[r²SCAN+rVV10] Tl3Au4Te3 (space group P2_1/m, No. 11): crystallographic density Dx = 10.43 g/cm3, energy relative to the most stable decomposition products = 18 meV atom⁻¹, cohesion energy = 3.15 eV per atom, D(EF) = 0.18 per eV per atom
[r²SCAN] Rb2ZnGeSe4 (space group I-4, No. 82): magnetization M = 0.00 Bohr magnetons per atom
[PBE+D3(BJ)] indium monotelluride (space group P6_3/mmc, No. 194), ultrathin sheet, 1-layer-thick film: cleavage energy = 0.30 J/m²
[r²SCAN+rVV10] PbSnTe2 (space group R-3m, No. 166): crystallographic density Dx = 7.31 g/cm3, energy relative to the most stable decomposition products = 5 meV atom⁻¹, cohesion energy = 3.28 eV per atom
[GGA-PBEsol] TaWCo6 (space group P-6m2) (remark: without LO-TO splitting): highest-frequency Γ mode without LO–TO splitting = 313 cm^-1
[r²SCAN] Y3Al4C5 (space group P3m1, No. 156): magnetization M = 0.00 Bohr magnetons per atom
[GGA-PBE] K2TiSe3 (space group Cmc2_1, No. 36): crystallographic density Dx = 3.22 g/cm3, cohesion energy = 3.73 eV per atom
[r²SCAN's bands with HSE06's correction to the gap (with spin-orbit coupling)] PbSb2O6-type SrSb2O6 (space group P-31m), temperature: 300, carriers: electrons, doping: 19: calculated band gap including spin-orbit coupling = 4.92 eV; vs experiment: band gap = 5.0 eV (powder, optical)
[GGA-PBEsol] titanium tin carbide (space group R3m, No. 160): heat of formation = -0.78 eV per atom
[GGA-PBE] perovskite-type LuRh3B: magnetization M = 0.00 Bohr magnetons per atom
[GGA-PBEsol] TaNb3 (space group Fm-3m, No. 225): cell volume per atom = 17.5 A^3/atom
[r²SCAN] LiYbCu2P2 (space group P-3m1): heat of formation = -0.83 eV per atom
[GGA-PBE] RuRhAgCu (space group F-43m, No. 216), using the RuRhAgAl cell parameters: density of electronic states g(E) within roughly 0.2 eV on either side of the Fermi level = 1.396 states/eV per atom, mean magnitude of the group velocity on the Fermi surface = 2.351 10⁵ m/s, spin polarization near the Fermi level = 28.05 %, largest single-site spin moment (m_max) = 0.941 μ_B
[r²SCAN] AgPtF6 (space group Cmcm, No. 63): maximum atomic magnetic moment μ_max = 0.40 μ_B, μ0M = 0.00 T, ferromagnetic stabilization energy relative to the lowest competing magnetic order = -11.2 meV per magnetic atom
[optB86b-vdW] MnCo2Pd (space group P4mm, No. 99): density of electronic states g(E) within roughly 0.2 eV on either side of the Fermi level = 0.771 states/eV per atom, mean magnitude of the group velocity on the Fermi surface = 2.945 10⁵ m/s, spin polarization near the Fermi level = -50.31 %, largest single-site spin moment (m_max) = 3.463 μ_B
[r²SCAN+rVV10] CsK2BP2 (space group I4/mmm, No. 139): crystallographic density Dx = 2.34 g/cm3, energy relative to the most stable decomposition products = 65 meV atom⁻¹, cohesion energy = 3.16 eV per atom
[r²SCAN] CaAu7Si2 (space group Cmmm, No. 65): magnetization M = 0.00 Bohr magnetons per atom
[vdW-DF-cx] WMoO6 (space group P4/n, No. 85), under uniaxial strain of -2.25% in the [100] direction (remark: doubtful: the result may have an error that comes from the set-up or the analysis): conduction-band effective mass = 0.25 m0
[r²SCAN] molybdenum(VI) oxide (space group Cc, No. 9): magnetization M = 0.00 Bohr magnetons per atom
[GGA-PBEsol] AuCu2I3 (space group P3m1, No. 156), under uniaxial strain of -2.4% in the [11-20] direction: directionally averaged hole effective mass (harmonic mean) = 0.315 m0, ΔE vs. the undeformed cell = 1.715 meV atom⁻¹, σ_uniaxial (tensile > 0) = -0.768 GPa
[HSE] Sr2ZnP2 (space group Ibam, No. 72): calculated direct gap Eg^dir = 1.72 eV
[r²SCAN] LiPt2 (space group Fm-3m, No. 225): crystallographic density Dx = 15.24 g/cm3, cohesion energy = 4.37 eV per atom, D(EF) = 0.68 per eV per atom
[r²SCAN+rVV10] beta-Si3N4 (space group P63/m): heat of formation = -1.34 eV per atom; vs experiment: formation enthalpy = -828 kJ/mol (powder, 298.15 K, fluorine combustion calorimetry)
[GGA-PBE] Pt2BeZn (space group P4/mmm, No. 123): magnetization M = 0.00 Bohr magnetons per atom